First-principles data

pyrite-type RuS2 (Pa-3), holes by HSE06 with spin–orbit coupling -> thermoelectric power at 900 K and a carrier density of 1e+18 cm⁻³ 904 uV/K, thermoelectric power at 900 K and a carrier density of 1e+19 cm⁻³ 706 uV/K, thermoelectric power at 900 K and a carrier density of 1e+20 cm⁻³ 508 uV/K, thermoelectric power at 900 K and a carrier density of 1e+21 cm⁻³ 309 uV/K
BaFeTe3 (Aea2) by r2SCAN meta-GGA -> computed band gap 0.63 eV
triclinic bismuth iron titanium oxide Bi<sub>2</sub>FeTiO<sub>6</sub> (P1) by r2SCAN+U -> electron effective mass 0.97 m_0
monoclinic barium bismuth oxide Ba<sub>4</sub>Bi<sub>2</sub>O (P2<sub>1</sub>/m) by r2SCAN+rVV10 shifted to the HSE06 gap -> computed onset energy in excess of the band gap E<sub>g</sub> 0.15 eV, E<sub>onset</sub> (direct absorption, α = 10/μm) 1.74 eV, absorption coefficient at 589 nm from direct transitions 26 per μm, ideal solar cell efficiency for a 0.5 μm thick absorber with direct absorption only 28.8 %
monoclinic ordered Cs<sub>2</sub>Te<sub>1.5</sub>S<sub>1.5</sub>(411) surface (P2<sub>1</sub>/m) by r2SCAN+rVV10 -> surface energy γ 0.28 J m⁻²
monoclinic F1 La1 Mo1 O4 (C2/m) by HSE06 hybrid DFT -> optical permittivity ε<sub>opt</sub> 2.89, optical index n 1.70, birefringence 0.061, normal-incidence reflectivity from ε<sub>∞</sub> 0.067, α<sub>e</sub> 12.0 Å³ per formula unit
tetragonal indium tin selenide InSn<sub>2</sub>Se<sub>4</sub> (I-42d) by r2SCAN+rVV10 -> maximum phonon wavenumber 205 1/cm, DOS-weighted average phonon frequency ω<sub>av</sub> 108 1/cm, Debye temp. (from avg. phonon frequency) 207 K, maximum phonon gap width Δω<sub>max</sub> 19 1/cm, zero-point energy 20.1 meV atom⁻¹, heat capacity per unit mass at constant volume and 298 K 0.254 kJ/(kg K)
monoclinic Sr-Pt-In compound SrPt<sub>2</sub>In<sub>2</sub> (C2/m) by r2SCAN meta-GGA -> NN Pt–In separation 2.72 Å, NN Sr–Pt separation 3.12 Å
orthorhombic yttrium cobalt germanide YCoGe (Pnma) by r2SCAN meta-GGA (remark: metallic, and in good metals electrons carry most of the heat) -> ratio of bulk modulus to shear modulus 1.42, longitudinal wave velocity 5.16 km s⁻¹, transverse elastic wave velocity v<sub>t</sub> 3.11 km s⁻¹, average sound velocity 3.44 km s⁻¹, Θ<sub>D</sub> 392 K, κ<sub>min</sub> 0.93 W/m-K
InAlS3 (P63/mmc), +2% biaxial strain in the (10-10) plane by PET-MAD-S 1.6 (machine-learned potential) -> strain energy 5.871 meV atom⁻¹, ⟨σ<sub>∥</sub>⟩ (tension positive) 2.226 GPa
Rb2BeCl4 (P21/m) by r2SCAN+rVV10 -> beryllium electric field gradient (V<sub>zz</sub>) 0.105 ×10²¹ V/m², η<sub>Q</sub>(Be) 0.31, magnitude of C<sub>Q</sub>(Be) 0.134 MHz, highest pure quadrupole resonance frequency of beryllium 0.068 MHz
Na2BSO4F3 (P-1) by r2SCAN meta-GGA -> second-order elastic constant C<sub>44</sub> 13.9 GPa, second-order elastic constant C<sub>55</sub> 18.9 GPa, second-order elastic constant C<sub>66</sub> 14.2 GPa, second-order elastic constant C<sub>14</sub> -0.8 GPa, second-order elastic constant C<sub>15</sub> 2.0 GPa, second-order elastic constant C<sub>16</sub> -3.6 GPa
monoclinic Li2 O8 P2 V1 (P2<sub>1</sub>/c) by r2SCAN+U -> number of electrons in occupied 3d states per V atom 3.0, VBM-referenced center of mass of the occupied V 3d partial DOS -3.06 eV, number of electrons in occupied 3p states per P atom 1.1, VBM-referenced center of mass of the occupied P 3p partial DOS -6.47 eV, number of electrons in occupied 2p states per O atom 5.0, VBM-referenced center of mass of the occupied O 2p partial DOS -3.98 eV
Fe2Rh (Cmcm) by r2SCAN meta-GGA -> Rh magnetic moment 1.04 μB
orthorhombic As1 H1 O5 Sr1 Zn1 (P2<sub>1</sub>2<sub>1</sub>2<sub>1</sub>) by HSE06 hybrid DFT -> optical permittivity ε<sub>opt</sub> 3.06, optical index n 1.75, birefringence 0.020, normal-incidence reflectivity from ε<sub>∞</sub> 0.074, α<sub>e</sub> 10.4 Å³ per formula unit
tetragonal Fe-Al compound FeAl<sub>5</sub> (I4/mcm), neutral Va<sub>Al</sub> defect (2-fold site), 24-atom host supercell by TM -> N(E) within ~0.4 eV of E<sub>F</sub> 0.556 states/eV per atom, spin polarisation in the vicinity of the Fermi level -20.67 %, total spin moment m<sub>s</sub> of the cell 3.297 μB, maximum local spin moment 1.151 μB
rhombohedral C2 In1 Na1 O6 (R-3) by r2SCAN shifted to the HSE06 gap -> E<sub>onset</sub> (direct absorption, α = 1/μm) 6.38 eV, computed onset energy in excess of the band gap E<sub>g</sub> 0.92 eV, E<sub>onset</sub> (direct absorption, α = 10/μm) 6.66 eV, absorption coefficient at 589 nm from direct transitions 0.00 per μm, ideal solar cell efficiency for a 0.5 μm thick absorber with direct absorption only 0.0 %
baddeleyite-type HfO<sub>2</sub>, Va<sub>O</sub>–Va<sub>O</sub> complex by HSE06 hybrid DFT -> (3+/4+) CTL above the VBM 3.16 eV, (3+/4+) CTL below the CBM 2.53 eV, (2+/3+) CTL above the VBM 3.47 eV, (2+/3+) CTL below the CBM 2.22 eV, (1+/2+) CTL above the VBM 3.61 eV, (1+/2+) CTL below the CBM 2.07 eV
monoclinic Ba1 O4 (C2) by r2SCAN meta-GGA -> compression modulus 40 GPa
diplatinum silicide (101) (I4/mmm)/yttrium fluoride (101) (Pnma) interface by r2SCAN+rVV10 (remark: this method failed a lab check: work of separation) -> work per unit area to separate the interface into two free surfaces 0.45 J m⁻²
monoclinic Ag1 O5 P1 Sn1 (C2/c), Sn<sub>i</sub> defect by r2SCAN with HSE06 band edges (remark: further charges may be stable) -> zero-phonon line energy E<sub>ZPL</sub> for capture of a hole by the defect with charge 0 1.79 eV, Franck-Condon shift d<sub>FC</sub> for capture of a hole by a center of charge 0 0.56 eV, mean phonon energy ħω for hole capture at q = 0 57 meV, lower-bound Huang-Rhys factor for capture of a hole by the defect with charge 0 9.8, peak photon energy emitted if hole capture by the 0 charge state is radiative 1.22 eV
monoclinic Ba1 O9 Te4 (C2/c), La<sub>Ba</sub> defect by r2SCAN with HSE06 band edges -> zero-phonon line energy E<sub>ZPL</sub> for capture of a hole by the defect with charge -1 2.79 eV, Franck-Condon shift d<sub>FC</sub> for capture of a hole by a center of charge -1 1.30 eV, mean phonon energy ħω for hole capture at q = -1 44 meV, classical barrier height E<sub>b</sub> for nonradiative h⁺ capture at q = -1 0.43 eV, peak photon energy emitted if hole capture by the -1 charge state is radiative 1.50 eV, 300 K emission peak width (FWHM) for capture of a VBM hole by the -1 charge state 0.68 eV
orthorhombic O9 P2 Th2 (Cmce), CB electrons by r2SCAN with spin–orbit coupling (remark: The electrons are so heavy that they may hop rather than move in bands, which the calculation assumes) -> thermoelectric power at 600 K and a carrier density of 1e+18 cm⁻³ -814 uV/K, thermoelectric power at 600 K and a carrier density of 1e+19 cm⁻³ -616 uV/K, thermoelectric power at 600 K and a carrier density of 1e+20 cm⁻³ -418 uV/K, thermoelectric power at 600 K and a carrier density of 1e+21 cm⁻³ -226 uV/K
La2YAu2 (P4/mbm) by r2SCAN meta-GGA -> ρλ product along the least favorable axis 23.6 ×10⁻¹⁶ Ω m²
tetragonal Ac3 I1 O4 (P4/mmm), calculated at 600 K by r2SCAN meta-GGA -> phonon frequency at which cumulative κ<sub>lat</sub> reaches 50% of the total 59 1/cm, phonon frequency at which cumulative κ<sub>lat</sub> reaches 90% of the total 315 1/cm
single-layer molybdenum ditelluride/palladium(100) by r2SCAN+rVV10 -> ideal work of separation (unrelaxed) 1.735 J m⁻², monolayer–substrate separation 2.335 Å, contact work function 5.180 eV, change in E<sub>vac</sub> after adding the 2D layer -0.716 eV
triclinic Ag-Al compound Ag<sub>2</sub>Al<sub>13</sub> (P-1) by r2SCAN meta-GGA -> width of the energy range where the principal components of Re ε differ in sign 0.00 eV, average imaginary part of the interband relative permittivity (800–2500 nm) 77
hexagonal Sr-Zn-In compound Sr<sub>2</sub>Zn<sub>3</sub>In<sub>6</sub> (P-62m) by r2SCAN meta-GGA -> ε″ (interband, 0.5 eV) 34, ε″ (interband, 0.75 eV) 37, ε″ (interband, 1 eV) 34, ε″ (interband, 1.25 eV) 36, ε″ (interband, 1.5 eV) 28, ε″ (interband, 2 eV) 32
triclinic C<sub>4</sub>H<sub>4</sub>O<sub>5</sub>N (P-1) by r2SCAN+rVV10 -> NN H–O separation 0.98 Å, NN C–O separation 1.21 Å, NN C–N separation 1.33 Å
Sr3Cu2RhO9 (P-3m1) by r2SCAN meta-GGA -> average net Bader charge per Sr atom 1.64 e, average net Bader charge per Cu atom 1.44 e, average net Bader charge per Rh atom 1.94 e, average net Bader charge per O atom -1.08 e
γ-H<sub>2</sub>CdO<sub>2</sub>, (001) biaxial strain, ε = +2% by DFT (PBEsol) -> volume 9.9 A^3/atom [expt.: unstrained H2CdO2 (Cm): volume = 9.85 Å³/atom (diffraction)]
orthorhombic Cs5 F2 O4 Ta1 (Amm2) by r2SCAN+rVV10 -> formation energy -2.60 eV per atom